* PdSn2 (I41/acd): DFT-r2SCAN ε″ (interband, 0.5 eV) 56, ε″ (interband, 0.75 eV) 44, ε″ (interband, 1 eV) 40, ε″ (interband, 1.25 eV) 31, ε″ (interband, 1.5 eV) 31, ε″ (interband, 2 eV) 31
* amorphous Al0.49Hf0.38Zr0.13O1.75: DFT-r2SCAN (remark: a learned potential made the glass) ε(0) 14.800
* CsGaH4 (F-43m, cubic): DFT-r2SCAN (remark: without LO-TO splitting) highest-frequency Γ mode without LO–TO splitting 1849 cm⁻¹
* GeMgNi (I4/mmm, tetragonal): DFT-r2SCAN mean atomic volume 16 Å³/atom [lab value: GeMgNi (Pnma): volume = 15.25 Å³/atom (293 K, diffraction)]